Crystal & Symmetry & Case & measured & Method & Remark & Result \\
\hline
cubic PdTiGe & F-43m, no. 216 & - & - & rSCAN & - & m_h* (harmonic average over directions) 0.785 m₀; modulus of rigidity (Hill average) 55.67 GPa; aggregate Young's modulus Y (VRH) 148.5 GPa; C11 192.8 GPa; C12 127.5 GPa \\
monoclinic In2Na2GeS6 & Cc, no. 9 & +2.25% strain applied along the [100] axis & - & PBE & doubtful & m_h* (harmonic average over directions) 1.339 m₀ \\
tetragonal HfSc2BaO6 & P4/mmm, no. 123 & - & - & PBEsol & doubtful & m_h* (harmonic average over directions) 0.977 m₀ \\
monoclinic ordered Sn0.5Ge0.5S0.5Se0.5 & Pm, no. 6 & biaxially strained by +3% in the (001) plane, cell otherwise fixed & - & LDA & doubtful & m_h* (harmonic average over directions) 0.420 m₀ \\
tetragonal ordered KLiTe0.25S0.75 & I4mm, no. 107 & - & - & PBEsol & doubtful & m_h* (harmonic average over directions) 1.032 m₀ \\
cubic BiAlSr2O6 & Fm-3m, no. 225 & at 3 GPa & - & PBEsol & doubtful & m_h* (harmonic average over directions) 0.916 m₀ \\
rhombohedral ordered Ga0.5Al0.5N & R3m, no. 160 & at 1.5 GPa & - & GLLB-SC & - & m_h* (harmonic average over directions) 0.573 m₀ \\
triclinic ordered Sn0.1Ge0.2Si0.7 & P1, no. 1 & - & - & r2SCAN+SOC & - & m_h* (harmonic average over directions) 0.192 m₀ \\
rhombohedral ordered MgTe0.25Se0.75 & R3m, no. 160 & - & - & r2SCAN & - & m_h* (harmonic average over directions) 0.540 m₀ \\
defect chalcopyrite Ga2CdS4 & - & - & hole mass = 0.59 m_e (single crystal, 10 K, analysis of measured exciton spectra) & LDA & - & m_h* (harmonic average over directions) 0.414 m₀ \\
zinc-blende CdTe & - & -0.5% equibiaxial strain in (001) & unstrained CdTe (F-43m): hole mass = 0.72 mₑ (of the heavy hole) & PBE+SOC & - & m_h* (harmonic average over directions) 0.114 m₀ \\
monoclinic ordered AlP0.25As0.75 & Cm, no. 8 & - & - & LDA & - & m_h* (harmonic average over directions) 0.310 m₀ \\